Calculated properties

Compound	Space group	Case	experiment	Method	Remark	Atomic volume [Å^3/atom]
orthorhombic SnCaSrO4	Pmc2_1, orthorhombic	-	-	vdW-DF3-opt1	-	13.8
MoPd7	Fm-3m	-	-	DFT (r2SCAN)	-	14.9
tetragonal cadmium indium selenide	I422, tetragonal	-	-	WC	-	25.7
orthorhombic ordered W0.5Mo0.5Ru	Pmmm, orthorhombic	-	-	hybrid DFT (HSE06)	-	14.4
triclinic IrP3O9	P-1, triclinic	-	-	DFT (r2SCAN)	-	13.9
tetragonal Sn3CdSe4	P4/mmm, tetragonal	-	-	r2SCAN+SOC	-	26.2
triclinic sodium orthosilicate	P-1, triclinic	-	volume = 12.71 Å³/atom (diffraction)	DFT (r2SCAN)	-	12.6
orthorhombic ordered Mg0.5Hg0.5S	Pmc2_1, orthorhombic	-	-	DFT (PBEsol)	-	23.9
hexagonal Rh3Y	P6_3/mmc, hexagonal	-	-	DFT (r2SCAN)	-	17.1
monoclinic ZrHfCa2N4	P2/m, monoclinic	-	-	DFT (r2SCAN)	-	13.1
orthorhombic Fe2K3Se4	Pnma, orthorhombic	-	volume = 28.14 Å³/atom (diffraction)	r2SCAN+rVV10	-	27.4
cubic CrMn	Pm-3m, cubic	1 + 1 superlattice	-	DFT (r2SCAN)	doubtful	14.2
orthorhombic trivanadium heptoxide	Pbca, orthorhombic	-	-	r2SCAN+U	-	15.3
monoclinic AlNa4SbO6	C2, monoclinic	-	-	DFT (r2SCAN)	-	10.9
tetragonal AgNiSc2	P4/mmm, tetragonal	-	-	DFT (r2SCAN)	-	17.7
CdHgZnS3	P21	-	-	SevenNet-0 (machine-learned potential)	-	24.4